Simulation summary

r²SCAN predicts that rhombohedral Zr2TaMo3 (space group R-3m) has an abs(CQ) for Ta of 445 MHz, a highest pure quadrupole resonance frequency of tantalum of 95.4 MHz, an electric field gradient Vzz at Mo of 1.85 ×10²¹ V/m², a η of the EFG at Mo of 0.25, an abs(CQ) for Mo of 0.985 MHz and a highest pure quadrupole resonance frequency of molybdenum of 0.292 MHz.
r²SCAN+U gives Ni2ScSbO6 (space group R3) (at 300 K) a lattice thermal conductivity κL of 14 W/(m·K), a phonon thermal conductivity of the isotopically pure crystal of 14 W/(m·K), a κL at 100 nm grain size of 7.2 W/(m·K), a lattice thermal diffusivity of 4.9 mm²/s, a volumetric heat capacity at constant volume of 2.89 MJ/(m³ K) and a heat-capacity-weighted phonon–phonon linewidth in per cent of frequency of 1.3.
r²SCAN+rVV10 gives orthorhombic AgBi2O2(PO4) (space group Pna2_1) a mass density of 7.58 g/cm^3, an energy above the lowest-energy combination of other phases of 12 meV/atom and an atomisation energy per atom of 4.54 eV/atom.
BLYP predicts that trigonal sodium sulphite (space group P-3) has a mean atomic volume of 14.2 Å^3/atom. Experimentally, Na2SO3 (P-3) has a volume of 13.10 Å³/atom (diffraction).
PBEsol predicts that trigonal KCdCrBr6 (space group P312) has a largest atomic spin magnetic moment of 2.877 Bohr magnetons.
r²SCAN predicts that tetragonal Ag3Pt (space group I4/mmm) has a phonon-limited basal-plane resistivity at 300 K of 2.568 micro-ohm cm, a phonon-limited resistivity along the c axis at 300 K of 2.599 micro-ohm cm, an electron-phonon mass enhancement parameter λ of 0.104 and an electronic mean free path ℓ at 300 K of 47.14 nm.
PBEsol gives monoclinic LaAlSeS (space group Pm) (+1.6% biaxial strain in the (001) plane) a strain energy Es of 4.454 meV/atom and a direction-averaged in-plane stress σip (positive for tension) of 1.916 GPa.
r²SCAN predicts that BaMgPt2In (space group I-4m2) has a shortest Pt–Pt bond length of 2.72 angstrom, a Mg–Pt nearest-neighbor distance of 2.75 angstrom, a Pt–In nearest-neighbor distance of 2.75 angstrom and a Ba–Pt nearest-neighbor distance of 3.41 angstrom.
r²SCAN + spin-orbit coupling predicts that conduction electrons in pyroxene-type BiGaO3 has a 300 K Seebeck coefficient when doped to 1e+18 carriers per cubic centimeter of -371 μV/K, a 300 K Seebeck coefficient when doped to 1e+19 carriers per cubic centimeter of -184 μV/K and a 300 K Seebeck coefficient when doped to 1e+20 carriers per cubic centimeter of -55 μV/K.
r²SCAN gives cubic Zr4Fe2N (space group Fd-3m) an average Zr vibrational frequency ωav of 173 cm⁻¹, an average Fe vibrational frequency ωav of 162 cm⁻¹ and an average N vibrational frequency ωav of 462 cm⁻¹.
r²SCAN+rVV10 predicts that BaHfSe3 (space group P-1) has an electron effective mass at 11° from the normal to the bc plane of 0.16 mₑ, an electron effective mass me* (12° off the b-axis) of 0.30 mₑ and a me* at 21° from c of 0.76 mₑ.
PBEsol gives Hf3ZrBi2P2 (space group P3m1) an elastic tensor component C33 of 196.9 GPa, an elastic tensor component C44 of 110.7 GPa, a Hill-averaged Poisson ratio of 0.261, a vL (polycrystal) of 4.395 km s⁻¹, an isotropic aggregate VS of 2.501 km s⁻¹ and a ΘD (elastic) of 300.5 K.